{"formula": "GaAu6Mn2", "sg": "P4_2/mnm", "xc": "r2SCAN", "abs(C_Q) for Ga [MHz]": 11.2, "highest NQR transition frequency for Ga [MHz]": 5.92}
{"formula": "Sn2Au7Ca2", "sg": "C2/m", "xc": "r2SCAN", "ΔH_f [eV per atom]": -0.5}
{"formula": "Li4GeS4", "sg": "Pnma", "xc": "AM05", "a [Å]": 14.104, "lattice parameter b [Å]": 7.753, "c [Å]": 6.140, "observed": "a = 14.034, b = 7.755, c = 6.15 Å (diffraction, on the paper's own axes)"}
{"formula": "Ge3N4", "sg": "P31c", "case": "at 600 K", "xc": "r2SCAN", "intragranular κ_lat along the a axis (grain size 100 nm) [W m⁻¹ K⁻¹]": 7.2, "phonon thermal conductivity in the b direction inside one 100 nm grain [W m⁻¹ K⁻¹]": 7.2, "single-grain lattice thermal conductivity κ_l (c axis, 100 nm grain) [W m⁻¹ K⁻¹]": 14}
{"formula": "Lu3N2", "sg": "R-3m", "xc": "vdW-DF-C09", "N(E) within ~0.2 eV of E_F [states/eV per atom]": 0.545}
{"formula": "ZnSe0.3125Te0.6875/Cd0.875Mg0.125S on InP(001)", "xc": "HSE06 + spin-orbit coupling", "E_c(Cd0.875Mg0.125S) - E_c(ZnSe0.3125Te0.6875) [eV]": -0.921, "E_v(ZnSe0.3125Te0.6875) - E_v(Cd0.875Mg0.125S) [eV]": 1.376, "calculated band gap E_g of ZnSe0.3125Te0.6875 [eV]": 1.854, "calculated band gap E_g of Cd0.875Mg0.125S [eV]": 2.309}
{"formula": "Ta2MnMg3N6", "sg": "C2/m", "xc": "r2SCAN", "V_zz at the Mn nucleus [×10²¹ V/m²]": 2.72, "Mn quadrupolar asymmetry parameter η_Q": 0.83, "abs(C_Q) for Mn [MHz]": 21.7, "highest NQR transition frequency for Mn [MHz]": 5.91, "V_zz at the Ta nucleus [×10²¹ V/m²]": 4.60, "Ta quadrupolar asymmetry parameter η_Q": 0.57}
{"formula": "Sc2Fe3Ir", "sg": "R-3m", "xc": "r2SCAN", "max. atomic moment [μ_B]": 2.76, "magnetisation μ_0M [T]": 0.84, "modulus of the electron spin polarization P(E_F) [%]": 29, "lowest energy among non-FM spin configurations, referenced to FM [meV per magnetic atom]": 174}
{"formula": "InB4PSb4", "sg": "I-4", "xc": "SCAN+rVV10", "m_e* [m_0]": 0.34}
{"formula": "anatase TiO2", "sg": "I4_1/amd", "case": "interstitial Ag (Ag_i) diffusion, q=+1", "xc": "r2SCAN", "3D migration energy barrier E_m [eV]": 0.83}
{"formula": "InTlK2Br4", "sg": "P2/m", "xc": "HSE06", "calculated E_gap [eV]": 3.5}
{"formula": "ZnCoHfSc", "sg": "P4mm", "xc": "r2SCAN", "remark": "metallic, and in good metals electrons carry most of the heat", "ratio of bulk to shear moduli (K/G)": 1.65, "longitudinal speed of sound [km s⁻¹]": 4.79, "transverse sound velocity [km s⁻¹]": 2.77, "mean sound velocity v_m [km s⁻¹]": 3.08, "θ_Debye [K]": 356, "glass limit of κ_lat [W m⁻¹ K⁻¹]": 0.87}
{"formula": "Ac2SF4", "sg": "R-3m", "xc": "r2SCAN", "ab-plane hole mass [m_0]": 1.5}
{"formula": "YbHgF4", "sg": "P4/mmm", "xc": "r2SCAN", "R at λ = 450 nm [%]": 4, "R at λ = 550 nm [%]": 3, "R at λ = 633 nm [%]": 4, "R at λ = 650 nm [%]": 4}
{"formula": "BaAc2O4", "sg": "R-3m", "xc": "HSE06", "calculated E_gap [eV]": 4.4}
{"formula": "SnGa4O7", "sg": "Pmn2_1", "case": "H in an interstitial position (H_i), in the growth limit that most favours this defect", "xc": "r²SCAN with HSE06 band edges", "formation energy at the VBM for charge state +1 [eV]": -1.50, "formation energy at the VBM for charge state -1 [eV]": 4.60}
{"formula": "VZrCN", "sg": "Pmma", "xc": "SevenNet-0 (machine-learned potential)", "Debye temperature (elastic) [K]": 596.8}
{"formula": "WTa9", "sg": "P4/mmm", "xc": "r2SCAN", "ρ [g cm⁻³]": 16.91, "E_compound − E_competing phases [meV atom⁻¹]": 13, "cohesive energy of the solid [eV per atom]": 7.98, "Fermi-level density of states [per eV per atom]": 1.16}
{"formula": "Ga6Co6Zr", "sg": "Immm", "xc": "r2SCAN", "shear modulus μ [GPa]": 86.2, "Young's modulus [GPa]": 217, "Poisson ratio (ν)": 0.26, "ρ [g cm⁻³]": 8.26, "bulk modulus −V(∂P/∂V) [GPa]": 152, "universal anisotropy": 0.23}
{"formula": "Ca4Se3S", "sg": "P4/mmm", "xc": "HSE06", "calculated E_gap [eV]": 3.0}
{"formula": "AlB2-type MnB2", "xc": "PBEsol", "remark": "not the ground state", "v_L (polycrystal) [km s⁻¹]": 9.617, "isotropic aggregate V_S [km s⁻¹]": 5.685, "Debye temperature (elastic) [K]": 965.0, "observed": "Debye temperature = 630 K (calorimetric, low temperature, acoustic modes only convention, low-temperature heat capacity)"}
{"formula": "Ti6BeTe2", "sg": "P-62m", "xc": "r2SCAN", "average volume per atom [Å³ per atom]": 17}
{"formula": "Ga4PdRh2Sr", "sg": "R-3m", "xc": "r2SCAN", "ΔH_f [eV per atom]": -0.6}
{"formula": "Er2O2Se", "sg": "P-3m1", "case": "at 600 K", "xc": "r2SCAN", "intragranular κ_lat along the a axis (grain size 100 nm) [W m⁻¹ K⁻¹]": 6.2, "phonon thermal conductivity in the b direction inside one 100 nm grain [W m⁻¹ K⁻¹]": 6.2, "single-grain lattice thermal conductivity κ_l (c axis, 100 nm grain) [W m⁻¹ K⁻¹]": 3.6}
{"formula": "C2N2", "sg": "Pa-3", "xc": "r²SCAN+rVV10", "ΔH_f [eV per atom]": 0.7}
{"formula": "Rb2K3BaBr6", "sg": "C2/m", "xc": "r²SCAN+rVV10", "Ba 5d projected DOS at the Fermi level (states/eV per Ba atom)": 1.85, "Br 4p projected DOS at the Fermi level (states/eV per Br atom)": 0.025}
{"formula": "WZn2SrN4", "sg": "I-42m", "xc": "r2SCAN", "ab-plane effective electron mass [m_0]": 1.2, "electron effective mass along c [m_0]": 0.41}
{"formula": "tetragonal CsPb2Br5", "sg": "I4/mcm", "xc": "BEEF-vdW, Reuss's bound, as under hydrostatic pressure", "bulk modulus B_0 [GPa]": 11, "observed": "bulk modulus = 11.5 GPa (tetragonal layered, high-pressure diffraction)"}
{"formula": "Mg5SrP4", "sg": "P-3m1", "case": "shear strain of +1.5% between the [11-20] and [0001] directions", "xc": "HSE06", "calculated minimum direct band gap [eV]": 2.650, "E_strain [meV atom⁻¹]": 0.550, "tangential stress [GPa]": 0.553}
{"formula": "Sn4HfS6Se4", "sg": "P3m1", "xc": "HSE06+D3(BJ)", "calculated E_gap [eV]": 1.0}
{"formula": "GaAuNb4C2", "sg": "P-6m2", "xc": "r2SCAN", "R at λ = 450 nm [%]": 53, "R at λ = 550 nm [%]": 47, "R at λ = 633 nm [%]": 55, "R at λ = 650 nm [%]": 55}
{"formula": "Pt3MnSe8", "sg": "R-3m", "xc": "r²SCAN+rVV10", "bulk modulus B_0 [GPa]": 40}